Calculated properties

According to r²SCAN+rVV10, NaGdTeS (space group #160) has an average Bader volume of Na of 9.7 Å³, an average Bader volume of Gd of 17.7 Å³, an average Bader volume of Te of 45.3 Å³ and an average Bader volume of S of 35.1 Å³.
According to PBEsol, CoFe7B4 (space group Amm2) (at 6 GPa) has a longest Fe–X distance (X = first-shell neighbor) of 2.629 Å and a volume change of -2.213 %.
According to HSE06, chlorine at the oxygen position (Cl_O) in amorphous Al0.4O0.6 (remark: this method missed its lab check; a learned potential made the glass; only 2 of 6 sites gave a value) has a SD of vertical charge transition level from E_VBM across defect sites (q: 0 → +1) of 0.21 eV.
According to r2SCAN, SrRu(BO3)2 (space group #148) has a Pugh's ratio B/G of 2.65, a longitudinal sound velocity of 6.45 km s⁻¹, a v_t of 3.23 km s⁻¹, an average speed of sound of 3.62 km s⁻¹, a T_D of 478 K and a glass limit of κ_lat of 1.4 W/m·K.
At the PET-OMAD-S (machine-learned potential) level, Y8C2SeS3 (space group #12) shows a B_0 of 74 GPa.
At the r2SCAN level, ScSi2O6 (space group #12) shows a volumetric mass density of 2.61 g/cm3, a ΔE vs. competing phases of 153 meV/atom and a cohesive energy (E_coh) of 6.34 eV atom⁻¹.
At the r2SCAN level, HfCu4Zn4 (space group #139) shows an interband ε_2 at 0.5 eV of 63, an interband ε_2 at 0.75 eV of 40, an interband ε_2 at 1 eV of 35, an interband ε_2 at 1.25 eV of 39, an interband ε_2 at 1.5 eV of 27 and an interband ε_2 at 2 eV of 23.
At the r2SCAN level, Mg5Pt4In (space group #123) shows an average volume per atom of 16.8 Å3/atom.
According to r2SCAN, Zr3Fe2Cu (space group P4/mmm) has an E_f of -0.07 eV atom⁻¹.
At the r²SCAN+rVV10 level, Y3ScSb2 (space group Ibam) shows an average volume per atom of 26.8 Å3/atom.
At the SCAN level, MnFe3 (space group #166) (remark: doubtful: the run may have ended in a false, metastable or unconverged electronic or spin state) shows a net magnetization of 1.90 Bohr magnetons per atom.
According to r2SCAN, Ca2LaTaO6 (space group #148) has an average volume per atom of 14.5 Å3/atom.
According to PET-MAD-S 1.6+D3(BJ) (machine-learned potential), C7H7NO3S (space group #2) (remark: without LO-TO splitting) has a highest Γ-point phonon frequency of 3227 cm^-1.
At the r2SCAN level, LaNiPO (space group #129) shows a spectral reflectance R(λ) at 450 nm of 28 %, a spectral reflectance R(λ) at 550 nm of 26 %, a spectral reflectance R(λ) at 633 nm of 31 % and a spectral reflectance R(λ) at 650 nm of 34 %.
According to r²SCAN shifted to the HSE06 gap with spin–orbit coupling, Fr2Sr2BiSb (space group P4mm) has a long-wavelength index of refraction of 2.62, an optical dielectric constant of 6.87, an index of refraction at 589 nm of 3.25, a zero-frequency electronic birefringence Δn(0) of 0.048, an optical anisotropy Δn (589 nm) of 0.031 and an optical absorption edge at 1 μm⁻¹ (direct transitions only) of 1.49 eV.
According to HSE06, La4CoO8 (space group Cmmm) has a calculated E_g (direct) of 2.51 eV.
According to HSE06, the (011) surface of CsTbSiS4 (space group P212121) (ending in S (out of 3 S) over half a plane of Tb, S, Si, 2 S (out of 3 S) and Cs, from the bulk band edges) (remark: 4f levels left out) has a VBM depth below vacuum of 6.44 eV.
According to r²SCAN+D3(BJ), SO2 (space group #4) (under 0.5 GPa pressure) has an average volume per atom of 16.6 Å3/atom. When SO2 (Aea2) at ambient pressure is measured, the volume is 18.45 Å³/atom (143 K, diffraction).
At the r2SCAN level, a neutral strontium vacancy (V_Sr) in tetragonal double perovskite Sr2GaSbO6 (Sr-rich) shows a defect formation energy of 9.87 eV.
At the PBEsol level, La3P2Te (space group Immm) shows a min. optical phonon freq. at Γ (imag. as negative) of 70.00 cm^-1.
At the r²SCAN+D3(BJ) level, CuTe2 (space group #58) shows a DOS within ~0.2 eV of E_F of 0.526 states/eV per atom.
At the LDA level, gallium at the silicon position (Ga_Si) in NiSiP2 (space group #156) (1 out of 9) (remark: doubtful: it includes the strain energy of another functional's geometry) shows a substitution energy of 0.18 eV.
At the r2SCAN level, YMn2Cu (space group R3m) shows an average volume per atom of 16.4 Å3/atom.
At the revTPSS level, Fe6CoSi (space group #123) shows a net magnetization of 1.83 Bohr magnetons per atom.